{"formula": "triclinic Fe3TiSb2(PO4)6", "sg": "P1", "xc": "r2SCAN+U", "spacing between the uppermost valence band and the next one of like spin [eV]": 2.10, "energy spacing ΔE between the α- and β-spin valence-band tops [eV]": 1.74}
{"formula": "orthorhombic Y3ReO7", "sg": "C2221", "xc": "hybrid DFT (HSE06)", "ε_inf": 4.34, "index of refraction": 2.08, "optical birefringence": 0.023, "sub-gap reflectivity R": 0.123, "electronic polarizability [Å³ per formula unit]": 18.2}
{"formula": "rhombohedral Y8As3PS3", "sg": "R-3m", "xc": "DFT (LDA)", "electronic DOS in a window of about ±0.4 eV centered on the Fermi energy [states/eV per atom]": 0.377}
{"formula": "(21-30)-oriented hexagonal SrPd2Ag3 surface", "sg": "P6/mmm", "xc": "DFT (r2SCAN)", "surface energy γ [J/m2]": 1.08}
{"formula": "(001)-oriented monoclinic BaNi2S4 surface", "sg": "P21/m", "case": "Ba (out of BaS) termination above S (out of BaS) and S, from the bulk band edges", "xc": "hybrid DFT (HSE06)", "valence band maximum below the vacuum level [eV]": 3.66}
{"formula": "sphalerite (ZnS)", "case": "electron transport", "xc": "HSE06+SOC", "Seebeck coefficient α for a doping density of 1e+18/cm³ at 300 K [μV K⁻¹]": -290, "Seebeck coefficient α for a doping density of 1e+20/cm³ at 300 K [μV K⁻¹]": -31}
{"formula": "(010)-oriented monoclinic Cd2ZnTe3 surface", "sg": "Cc", "case": "CdZnTe2 termination above Te", "xc": "r2SCAN+rVV10", "theoretical forbidden gap width at the crystal surface [eV]": 1.34}
{"formula": "cubic Pt7Ni", "sg": "Fm-3m", "case": "+2% biaxial strain parallel to (001)", "xc": "DFT (PBEsol)", "remark": "without LO-TO splitting", "highest Γ-point phonon frequency [cm^-1]": 207}
{"formula": "film of rhombohedral Ni3S2 (10-11) on tetragonal PdS (001)", "xc": "r2SCAN+rVV10", "shortest interatomic distance across the interface [Å]": 2.26, "interface dipole [eV]": -0.66}
{"formula": "rocksalt ZrN", "sg": "Fm-3m", "case": "migration of the C_N–V_N pair", "xc": "DFT (r2SCAN)", "ΔEm for 3D migration [eV]": 4.72, "energy at the top of the highest solute-atom jump [eV]": 4.72}
{"formula": "tetragonal EuAg2Zn2", "sg": "I4/mmm", "xc": "DFT (LDA)", "electronic DOS in a window of about ±0.2 eV centered on the Fermi energy [states/eV per atom]": 0.849, "spin polarisation of the electronic states near the Fermi level [%]": 40.64, "largest on-site spin moment [μB]": 6.685}
{"formula": "triclinic BaNiP2O7", "sg": "P-1", "case": "absolute temperature 600 K", "xc": "r2SCAN+U", "median group velocity of heat-carrying phonons along the direction of lowest thermal conductivity [km/s]": 1.6, "median heat-carrier lifetime in the least thermally conductive direction [ps]": 4.3}
{"formula": "amorphous (SiO2)0.66(BaO)0.34", "xc": "r2SCAN+rVV10", "remark": "a learned potential made the glass", "Cahill–Pohl κ_min at 300 K [W/mK]": 0.77, "high-temperature limit of the Cahill-Pohl minimum thermal conductivity [W/mK]": 0.83, "compressional wave velocity [km/s]": 4.46, "transverse sound velocity [km/s]": 2.44}
{"formula": "tetragonal CaSnAs", "sg": "P4/nmm", "xc": "r2SCAN+rVV10", "real part of the relative permittivity at 633 nm": 5.4, "ε2 at 633 nm": 9.8}
{"formula": "orthorhombic-I ZrO2", "sg": "Pbca", "case": "O_i center, at the chemical potential limit most favorable to the defect", "xc": "r2SCAN with HSE06 band edges", "remark": "further charges may be stable", "E_form at the VBM (q = 0) [eV]": 2.98, "E_form at the VBM (q = -1) [eV]": 5.63, "E_form at the VBM (q = -2) [eV]": 7.57}
{"formula": "hexagonal Mn3Ga", "xc": "DFT (r2SCAN)", "G [GPa]": 62, "tensile modulus [GPa]": 149}
{"formula": "tetragonal ZrP2", "sg": "P4/nmm", "xc": "DFT (r2SCAN)", "average atomic basin volume of zirconium from Bader analysis [Å^3]": 12.5, "average atomic basin volume of phosphorus from Bader analysis [Å^3]": 19.1}
{"formula": "triclinic TlCu2TeCl8", "sg": "P-1", "xc": "hybrid DFT (HSE06)", "max. abs. magnetic moment per Cu atom (within atomic spheres) [μB]": 0.34, "max. abs. magnetic moment per Cl atom (within atomic spheres) [μB]": 0.11}
{"formula": "orthorhombic La2AgAl3", "sg": "Fmmm", "xc": "DFT (r2SCAN)", "bare conduction-electron plasma energy Ep [eV]": 2.75, "smallest principal Drude plasma energy ħω_p [eV]": 2.54, "lowest plasmon excitation energy [eV]": 12.41, "Q_LSP (−ε′/ε″) at 633 nm": 0.01, "solar absorptivity of the opaque material [%]": 46, "visible light transmittance of a 10 nm film [%]": 29}
{"formula": "hexagonal DyCuSn", "sg": "P63/mmc", "xc": "r2SCAN+SOC", "remark": "The undoped crystal's own electrons and holes change the coefficient by 10 μV/K or more up to 10²¹ per cm³ at 300 K, up to 10²¹ at 600 K and up to 10²¹ at 900 K, and the second set's often at heavier doping and lower temperature too. Those values, of which some even have their sign reversed, hang on the overlap, and on giving electrons and holes the same relaxation time. r2SCAN can close a real gap. In the DFT code and without spin-orbit coupling, HSE06 gives these bands no gap", "undoped electrical conductivity over relaxation time along the a axis at 300 K [×10¹⁸ per Ω m s]": 250, "undoped electrical conductivity over relaxation time along the a axis at 600 K [×10¹⁸ per Ω m s]": 250, "undoped electrical conductivity over relaxation time along the a axis at 900 K [×10¹⁸ per Ω m s]": 250, "ratio of c-axis electrical conductivity to relaxation time at 300 K without doping [×10¹⁸ per Ω m s]": 98, "ratio of c-axis electrical conductivity to relaxation time at 600 K without doping [×10¹⁸ per Ω m s]": 100, "ratio of c-axis electrical conductivity to relaxation time at 900 K without doping [×10¹⁸ per Ω m s]": 110}
{"formula": "monoclinic PdSiSe3", "sg": "C2/m", "xc": "r2SCAN+rVV10", "elastic tensor component C46 [GPa]": 3.0}
{"formula": "hexagonal FeNi", "sg": "P-6m2", "xc": "DFT (r2SCAN)", "net spin moment [Bohr magnetons per atom]": 1.71, "observed": "Fe0.5Ni0.5 (alloy, Fm-3m): saturation moment per atom = 1.56 μB (single crystal, 300 K, disordered, volume magnetization)"}
{"formula": "cubic ScNiRuSn", "sg": "F-43m", "xc": "DFT (r2SCAN)", "G [GPa]": 70.7, "tensile modulus [GPa]": 184, "Poisson's coefficient ν": 0.30, "volumetric mass density [g cm⁻³]": 8.50, "incompressibility K [GPa]": 156, "A^U": 0.29}
{"formula": "tetragonal LaRuSn", "sg": "P4/nmm", "xc": "PET-OMat-S (machine-learned potential)", "minimum optical phonon frequency ω_min at the Γ point (imaginary modes negative) [cm^-1]": 71.89}
{"formula": "tetragonal AgCu3O4", "sg": "P42/m", "xc": "r2SCAN+U", "NN Cu–O separation [Å]": 1.94, "NN Ag–O separation [Å]": 2.18}
{"formula": "monoclinic La4AuAsTe2", "sg": "P2/m", "xc": "r2SCAN+rVV10", "plasma energy [eV]": 2.07, "root mean square (RMS) electron velocity on the Fermi surface [×10⁵ m/s]": 2.72, "product of electrical resistivity ρ and carrier mean free path λ [×10⁻¹⁶ Ω m²]": 33.6, "minimum plasma frequency [eV]": 1.80, "Drude plasma energy (maximum over directions) [eV]": 2.32, "ρλ along the most favorable axis [×10⁻¹⁶ Ω m²]": 27.0}
{"formula": "tetragonal O", "sg": "P42/mnm", "case": "at p = 4.5 GPa", "xc": "PBEsol+D3", "largest on-site spin moment [μB]": 0.623}
{"formula": "In0.625Al0.25Ga0.125As0.0625P0.9375–In0.25Al0.625Ga0.125As0.3125P0.6875 heterointerface (substrate: GaAs(110))", "xc": "HSE06+SOC", "conduction band offset Ec(second layer) − Ec(first layer) [eV]": -0.107, "valence band offset Ev(first layer) − Ev(second layer) [eV]": 0.147, "theoretical energy gap of the first layer [eV]": 2.02, "theoretical energy gap of the second layer [eV]": 2.06}
{"formula": "orthorhombic SrCo3(PO4)3", "sg": "Imma", "xc": "r2SCAN+U", "phonon free energy at 50 K [meV atom⁻¹]": 86, "phonon free energy at 100 K [meV atom⁻¹]": 85, "phonon free energy at 200 K [meV atom⁻¹]": 77, "phonon free energy at 298 K [meV atom⁻¹]": 64, "phonon free energy at 600 K [meV atom⁻¹]": -11, "phonon free energy at 1000 K [meV atom⁻¹]": -163}
{"formula": "Fe6PdPt5", "sg": "Immm", "xc": "DFT (r2SCAN)", "density of states at the Fermi level [per eV per atom]": 0.62}
{"formula": "FeCl2", "sg": "C2/m", "xc": "r2SCAN+U+rVV10", "E_exfol [meV/Å^2]": 13.1, "exfoliation energy [meV atom⁻¹]": 49, "single-layer ionization energy (IE) [eV]": 7.09, "electron affinity (EA) of a single layer [eV]": 4.49}
{"formula": "M-YTaO4", "sg": "C2/c", "xc": "evGW0@r2SCAN", "theoretical band gap Eg [eV]": 6.27, "observed": "band gap = 5.0 eV (transmittance)"}